Ni2B (I4/mcm): calculated and measured properties

Heat capacity at 300 K: calculated: PET-OMAD-S (machine-learned potential) 63 J/(K mol Ni2B); r2SCAN, quasi-harmonic to first order, at constant pressure, with the electrons' part, if any 64.2 J/(K mol Ni2B); GGA-PBEsol 63.72 J/(K mol Ni2B) | measured: 63.6 J/(mol K) (heat capacity, 298 K)
Bulk modulus: calculated: HSE 270 GPa; r2SCAN+rVV10 284 GPa; PET-OMAD-S (machine-learned potential) 265.1 GPa; r²SCAN 277 GPa; GGA-PBE 252 GPa; GGA-PBEsol 278.4 GPa | measured: 236.8 GPa (powder, high-pressure X-ray diffraction)